Calculated properties

CrMnSiV2 (space group Cm)
functional: r2SCAN
formation energy: -0.31 eV per atom

Fr2H6Ti (space group P-3m1)
functional: PBEsol
formation energy: 0.00 eV per atom

Au2Br3Cs (space group Cmcm)
functional: LDA
formation energy: -0.77 eV per atom

NiSi2 (space group Pnnm)
functional: r2SCAN
formation energy: -0.15 eV per atom
observed: NiSi2 (Fm-3m): formation enthalpy -94.2 kJ/mol (298 K)

InSe5Y7 (space group Cmcm)
functional: r2SCAN+rVV10
formation energy: -1.70 eV per atom

C2STi5 (space group C2/m)
functional: r2SCAN
formation energy: -1.00 eV per atom

CuGaZn4 (space group I4/mcm)
functional: r2SCAN
formation energy: 0.00 eV per atom

GaPtV (space group P6_3/mmc)
functional: rMS-RPBEl
remark: not the ground state; doubtful
formation energy: -0.54 eV per atom

Mo2Zr Laves phase
functional: r2SCAN
formation energy: -0.14 eV per atom
observed: formation enthalpy -17.4 kJ/mol (powder, high-temperature direct synthesis calorimetry)

Ba20Ga5O44Rh7 (space group Pm)
functional: r2SCAN
formation energy: -2.27 eV per atom

AgAlPtW (space group F-43m)
functional: HSE06
formation energy: 0.31 eV per atom

Ca2FeLaNb2NiO12Sr (space group Cc)
functional: r2SCAN
formation energy: -2.88 eV per atom

COTe (space group R3m)
functional: vdW-DF2
formation energy: -0.35 eV per atom

Ag4Ba2Ge3In (space group P-4m2)
functional: r2SCAN
formation energy: -0.31 eV per atom

Hg2MgSe4Zn (space group Aem2)
functional: PET-MAD-S 1.6 (machine-learned potential)
formation energy: -0.70 eV per atom

AgI4Li2Na (space group I-42m)
functional: PBEsol+D3(BJ)
remark: doubtful: it includes the strain energy of another functional's geometry
formation energy: -1.19 eV per atom

Br6InY (space group C2)
functional: r2SCAN+rVV10
formation energy: -1.80 eV per atom

ILi6O5Sb (space group F-43m)
functional: RPA@r2SCAN
formation energy: -1.90 eV per atom

AlCa2Zn3 (space group Fmmm)
functional: r2SCAN
formation energy: -0.29 eV per atom

1T-PtS2
functional: BEEF-vdW
formation energy: -0.32 eV per atom
observed: formation enthalpy -26 kcal/mol (298 K)

Cs2CuSTe3V (space group P-1)
functional: r2SCAN
formation energy: -0.90 eV per atom

GaMn2Ta (space group P4/mmm)
functional: PBEsol
formation energy: -0.21 eV per atom

HO2Sc (space group R-3m)
functional: r2SCAN
formation energy: -2.75 eV per atom
observed: HO2Sc (orthorhombic): formation enthalpy -1093.3 kJ/mol, or -2.8328 eV/atom (298 K)

AlO3Sc (space group R32)
functional: optB88-vdW
remark: doubtful: it includes the strain energy of another functional's geometry
formation energy: -3.56 eV per atom